First-principles data

As3LaZn3 [Pnma] was studied in DFT (r2SCAN), where its modulus of elasticity in shear equals 39.9 GPa, its elastic modulus (E) equals 101 GPa, its Poisson's coefficient ν equals 0.26, its density equals 6.22 g/cm^3, its B equals 69.5 GPa and its universal anisotropy factor A_U equals 0.29.
Within DFT (r2SCAN), GaN3Sr3 [P63/m] is found to have a modulus of elasticity in shear of 41 GPa and an elastic modulus (E) of 103 GPa.
Within DFT (r2SCAN), Eu3Pb13Rh4 [Pm-3n] is found to have a modulus of elasticity in shear of 24.8 GPa, an elastic modulus (E) of 66.1 GPa, a Poisson's coefficient ν of 0.33, a density of 11.4 g/cm^3, a B of 64.9 GPa and a universal anisotropy factor A_U of 0.23.
Within DFT (r2SCAN), AlAu5Cu2 [Pbam] is found to have a modulus of elasticity in shear of 31.7 GPa, an elastic modulus (E) of 89.0 GPa, a Poisson's coefficient ν of 0.40, a density of 15.1 g/cm^3, a B of 152 GPa and a universal anisotropy factor A_U of 1.0.
Within DFT (r2SCAN), B8HgTi5 [R-3m] is found to have a modulus of elasticity in shear of 155 GPa and an elastic modulus (E) of 374 GPa.
Within r2SCAN+U, Lu2Co(SO4)2(TeO3)2 [P-1] is found to have a modulus of elasticity in shear of 28.3 GPa, an elastic modulus (E) of 70.1 GPa, a Poisson's coefficient ν of 0.24, a density of 5.31 g/cm^3, a B of 38.4 GPa and a universal anisotropy factor A_U of 1.6.
C6Mn20W3 [R-3m] was studied in DFT (r2SCAN), where its modulus of elasticity in shear equals 100 GPa and its elastic modulus (E) equals 244 GPa.
Within DFT (r2SCAN), CdMg2O3 [P-3m1] is found to have a modulus of elasticity in shear of 90 GPa and an elastic modulus (E) of 227 GPa.
Within DFT (r2SCAN), GaRh4SnZn2 [P4/mmm] is found to have a modulus of elasticity in shear of 90.3 GPa, an elastic modulus (E) of 235 GPa, a Poisson's coefficient ν of 0.30, a density of 10.7 g/cm^3, a B of 200 GPa and a universal anisotropy factor A_U of 0.09.
Within r2SCAN+rVV10, CuGe2Y3 [Pnma] is found to have a modulus of elasticity in shear of 54 GPa and an elastic modulus (E) of 134 GPa.
ZnO [Pbca] was studied in DFT (r2SCAN), where its modulus of elasticity in shear equals 34.9 GPa, its elastic modulus (E) equals 96.4 GPa, its Poisson's coefficient ν equals 0.38, its density equals 5.47 g/cm^3, its B equals 131 GPa and its universal anisotropy factor A_U equals 0.25. When ZnO (P63mc) is measured, the shear modulus is 45.6 GPa (ceramic, pore-free), the Young's modulus is 125 GPa (ceramic, approximate, extrapolated to zero porosity, ultrasonic velocity) and the density is 5.61 g/cm³ (theoretical density). When ZnO (wurtzite, P63mc) is measured, the Poisson's ratio is 0.35 (Voigt average from measured single-crystal stiffnesses) and the bulk modulus is 142.6 GPa (x-ray diffraction under pressure).
Within DFT (r2SCAN), Cl4NbO2V [P1] is found to have a modulus of elasticity in shear of 14 GPa and an elastic modulus (E) of 32 GPa.
CSc2Sn MAX phase was studied in DFT (r2SCAN), where its modulus of elasticity in shear equals 69 GPa and its elastic modulus (E) equals 168 GPa.
Within DFT (r2SCAN), Ga2InLa3 [P4/mmm] is found to have a modulus of elasticity in shear of 27.0 GPa, an elastic modulus (E) of 69.4 GPa, a Poisson's coefficient ν of 0.29, a density of 6.59 g/cm^3, a B of 54.4 GPa and a universal anisotropy factor A_U of 1.6.
BaCuS2 [P4/nmm] was studied in DFT (r2SCAN), where its modulus of elasticity in shear equals 23.2 GPa, its elastic modulus (E) equals 61.6 GPa, its Poisson's coefficient ν equals 0.33, its density equals 4.85 g/cm^3, its B equals 58.9 GPa and its universal anisotropy factor A_U equals 1.5.
Within r2SCAN+D4, nevskite (bismuth monoselenide) [P-3m1] is found to have a modulus of elasticity in shear of 17 GPa and an elastic modulus (E) of 44 GPa.